Calculated properties

We ran a hybrid's calculation of manganese's light (HSE06 ΔSCF on r2SCAN+U's structure, scaled to measurement) on SrZnO2 in Pnma and found that its energy of Mn²⁺'s emission is 2.13 eV. We ran a hybrid's calculation of manganese's light (HSE06 ΔSCF on r2SCAN+U's structure, scaled to measurement) on MgZnSeS in P3m1 and found that its energy of Mn²⁺'s emission is 2.219 eV.